Within DFT-r2SCAN, AuCuIn (F-43m, No. 216) is found to have a ΔEf of -0.04 eV per atom.
YZnPb (F-43m, No. 216) was studied in DFT (LDA), where its ΔEf equals -0.34 eV per atom.
Sr2HfZrO6 (P21/c, No. 14) was studied in DFT-HSE06, where its ΔEf equals -3.44 eV per atom.
CuIr (P-6m2) was studied in DFT-PBEsol, where its ΔEf equals 0.14 eV per atom.
Within r2SCAN+rVV10, CuTe (P42/mnm, No. 136) is found to have a ΔEf of -0.03 eV per atom. Measurements on CuTe (Pmmn) find a formation enthalpy of -23.6 kJ/mol, or -0.1223 eV/atom (powder, 298 K, emf).
Within r2SCAN+rVV10, Cs2Mg4In2P3 (I4/mmm, No. 139) is found to have a ΔEf of -0.61 eV per atom.
Within r2SCAN+D4, MoTe2 (P-3m1, No. 164) (no spin) is found to have a ΔEf of 0.04 eV per atom. As measured, MoTe2 (P21/m) has a formation enthalpy of -84 kJ/mol (powder, 298.15 K, quoted from O'Hare and Hope).
AgLuTe2 (R-3m, No. 166) was studied in DFT-r2SCAN, where its ΔEf equals -0.95 eV per atom.
Within DFT-r2SCAN, TlTaS3 (Pnma, No. 62) is found to have a ΔEf of -0.96 eV per atom.
Within DFT (LDA), TiO2 (Pnma) (remark: doubtful: it includes the strain energy of another functional's geometry) is found to have a ΔEf of -3.28 eV per atom. In the lab, TiO2 (rutile, P42/mnm) shows a formation enthalpy of -932 kJ/mol, or -3.22 eV/atom (298 K).
AgAsO3 (P-1) was studied in DFT-PBEsol, where its ΔEf equals -0.91 eV per atom.
Within DFT-r2SCAN, RaPdAs (P213, No. 198) is found to have a ΔEf of -0.96 eV per atom.